First-principles data

Task: estimate the DFT-PBEsol result for monoclinic Hf2PtNiSi4 in Pm ((001) biaxial strain, ε = +0.75%).
Answer: average DOS within approximately ±0.2 eV of the Fermi level 0.299 states/eV per atom, E(ε) − E(0) 1.246 meV atom⁻¹ and direction-averaged in-plane stress σip (positive for tension) 1.733 GPa

Q: What does OFR2 give for NbSi in Pnma?
A: The average DOS within approximately ±0.2 eV of the Fermi level is 0.555 states/eV per atom.

Q: What does DFT-HSE06 give for rhombohedral Pd2CuSn4 in R-3m?
A: The average DOS within approximately ±0.2 eV of the Fermi level is 0.308 states/eV per atom.

Q: What does DFT-PBEsol give for monoclinic WVGe2Si2 in Cm?
A: The average DOS within approximately ±0.2 eV of the Fermi level is 0.351 states/eV per atom, the isotropic shear modulus μ (Hill approximation) is 150.8 GPa, the E_Hill is 356.4 GPa, the ħω_p (directional average) is 3.631 eV, the ρ × λ (directional average) is 17.17 10⁻¹⁶ Ω m² and the Poisson's ratio (Voigt–Reuss–Hill average) is 0.182.

Q: What does vdW-DF2 give for orthorhombic Sc3ZnO in Cmcm?
A: The average DOS within approximately ±0.2 eV of the Fermi level is 0.646 states/eV per atom.

Q: What does vdW-DF2 give for hexagonal nickel nitride?
A: The average DOS within approximately ±0.2 eV of the Fermi level is 0.594 states/eV per atom.

Task: estimate the HISS result for cubic NbRuNiAl in F-43m.
Answer: average DOS within approximately ±0.2 eV of the Fermi level 0.620 states/eV per atom, ⟨vF⟩ 4.382 10⁵ m/s, c11 160.0 GPa, c12 269.0 GPa and c44 110.3 GPa

Task: estimate the DFT (LDA) result for tetragonal Rh4NiIn5 in P4/mmm.
Answer: average DOS within approximately ±0.2 eV of the Fermi level 0.466 states/eV per atom

Task: estimate the DFT-HSE06 result for hexagonal RuCu3 in P-6m2.
Answer: average DOS within approximately ±0.2 eV of the Fermi level 0.497 states/eV per atom

Q: What does DFT (LDA) give for FeB-type titanium monosilicide (+1.5% [010]/[001] shear strain)?
A: The average DOS within approximately ±0.2 eV of the Fermi level is 0.319 states/eV per atom.

Task: estimate the vdW-DF-C09 result for CrPd2Ag6 in C2/m.
Answer: average DOS within approximately ±0.2 eV of the Fermi level 0.421 states/eV per atom, spin polarization near the Fermi level 25.30 % and maximum local spin moment 3.740 Bohr magnetons

Task: estimate the OFR2 result for rhombohedral V3Cr3Ge2 in R32 ((0001) biaxial strain, ε = +0.8%).
Answer: average DOS within approximately ±0.2 eV of the Fermi level 0.510 states/eV per atom

Q: What does DFT-PBEsol give for antiperovskite tetracobalt nitride?
A: The average DOS within approximately ±0.2 eV of the Fermi level is 1.323 states/eV per atom, the spin polarization near the Fermi level is -78.96 % and the maximum local spin moment is 1.926 Bohr magnetons.
Measurements on Co4N (Pm-3m) find an ordered moment of 1.43 μB (film, for Co, 300 K, XMCD).

Task: estimate the SCAN result for cubic Mn2CoSn in F-43m ((111) biaxial strain, ε = -2%).
Answer: average DOS within approximately ±0.2 eV of the Fermi level 0.423 states/eV per atom and ⟨vF⟩ 4.634 10⁵ m/s

Q: What does DFT-r2SCAN give for CaAgGa3 in I-4m2 (on the lattice of CaMgGa3)?
A: The average DOS within approximately ±0.2 eV of the Fermi level is 0.336 states/eV per atom, the ħω_p (directional average) is 5.470 eV, the basal-plane Drude plasma energy ħω_p is 5.582 eV, the c-axis Drude plasma frequency is 5.240 eV, the ρ × λ (directional average) is 14.33 10⁻¹⁶ Ω m² and the ρλ perpendicular to the c-axis is 13.71 10⁻¹⁶ Ω m².

Q: What does vdW-DF-C09 give for orthorhombic Ta2Nb3Au in Cmmm?
A: The average DOS within approximately ±0.2 eV of the Fermi level is 0.950 states/eV per atom.